Calculated properties

Task: estimate the DFT (r2SCAN) result for MgSb2O6(110) (space group P4_2/mnm, tetragonal) (terminated by 3 O, with Mg2Sb4O6 beneath).
Answer: O surface-atom displacement along the outward normal, referenced to the slab center 0.07 angstrom

Q: What does optPBE-vdW give for Ga2AsBi (space group I-42d, tetragonal)?
A: The elastic stiffness coefficient c44 is 34.36 GPa, the Poisson's ratio (Hill) is 0.245, the aggregate compressional wave velocity V_P is 3.613 km/s, the polycrystalline transverse sound velocity is 2.099 km/s and the Debye temperature from elastic constants is 226.8 K.

Task: estimate the r2SCAN shifted to the HSE06 gap result for Ba5Ru2O10 (barium ruthenium oxide) (space group C222_1, orthorhombic).
Answer: refractive index extrapolated to infinite wavelength 2.21, electronic contribution to the dielectric constant 4.88, optical constant n at 589 nm 2.35, long-wavelength refractive-index anisotropy 0.107, refractive-index anisotropy at 589 nm 0.166 and lowest photon energy with direct absorption coefficient α_dir ≥ 1 μm⁻¹ 2.70 eV

Q: What does r2SCAN with HSE06 band edges give for N on O's site in alpha-Mg2V2O7 (space group P21/c) (site 4e at 0.17 0.13 0.96, in the growth that favours it most) (remark: further charges may be stable)?
A: The E_form at the VBM (q = +3) is 0.21 eV, the E_form at the VBM (q = +2) is 0.50 eV, the E_form at the VBM (q = +1) is 2.14 eV, the E_form at the VBM (q = 0) is 3.75 eV and the E_form at the VBM (q = -1) is 6.29 eV.

Task: estimate the DFT (r2SCAN) result for CoPd5Bi4Se4 (cobalt palladium bismuth selenide) (space group C2, monoclinic).
Answer: formation enthalpy -0.3 eV atom⁻¹

Q: What does hybrid DFT (HSE06) give for an Ag vacancy in CdAg2SiSe2S2 (space group C2, monoclinic)?
A: The (0/−1) CTL above the VBM is 0.15 eV and the (0/−1) CTL below the CBM is 1.57 eV.

Q: What does r2SCAN+rVV10 give for Fm-3m SrF2(111) with a P6_3/mmc Dy(0001) overlayer?
A: The shortest interfacial contact distance is 2.32 angstrom and the potential step due to the interface dipole is 1.74 eV.

Q: What does DFT (r2SCAN) give for LaCo2AlC (lanthanum cobalt aluminum carbide) (space group Cmcm, orthorhombic)?
A: The intraband plasma frequency is 2.23 eV, the root-mean-square Fermi velocity is 2.31 ×10⁵ m/s, the resistivity–mean free path product (ρλ) is 24.9 ×10⁻¹⁶ Ω m², the smallest intraband plasma frequency is 1.70 eV, the plasma frequency along the direction where it is highest is 2.81 eV and the resistivity scaling figure of merit ρλ for the best axis is 16.4 ×10⁻¹⁶ Ω m².

Q: What does PBEsol+D3(BJ) give for BiAsSe3 (space group P2_1/m, monoclinic) (remark: doubtful: it includes the strain energy of another functional's geometry)?
A: The formation enthalpy is -0.2 eV atom⁻¹.

Q: What does hybrid DFT (HSE06) give for ordered Ag2AuIn1.5Ga1.5O6 (space group C2/m, monoclinic)?
A: The formation enthalpy is -1.1 eV atom⁻¹.

Task: estimate the r2SCAN+rVV10 result for Bi (space group Pmmn).
Answer: formation enthalpy 0.0 eV atom⁻¹

Task: estimate the DFT (r2SCAN) result for raspite (WPbO4) (space group P2_1/c, monoclinic).
Answer: calculated band gap 3.1 eV
In experiments on it, the optical gap is 3.75 eV (6 K, exciton band from reflectance with Kramers-Kronig analysis).

Task: estimate the DFT (r2SCAN) result for the Hf-Fe-Zn compound HfFe3Zn9 (space group C2/m, monoclinic).
Answer: volume 14 Å^3/atom

Task: estimate the hybrid DFT (HSE06) result for CaFe2Sb2P6O24(0001) (space group R-3, rhombohedral) (Fe-terminated, with 3 O beneath, from the bulk band edges).
Answer: surface IP 9.3 eV

Task: estimate the DFT (r2SCAN) result for the V-Fe-Co compound V6FeCo (space group P4/mmm, tetragonal).
Answer: B_0 161 GPa

Task: estimate the DFT-PBEsol result for the Sc-Pd-Ga compound ScPdGa (space group P-6m2, hexagonal).
Answer: aggregate compressional wave velocity V_P 4.836 km/s, polycrystalline transverse sound velocity 2.417 km/s and Debye temperature from elastic constants 314.5 K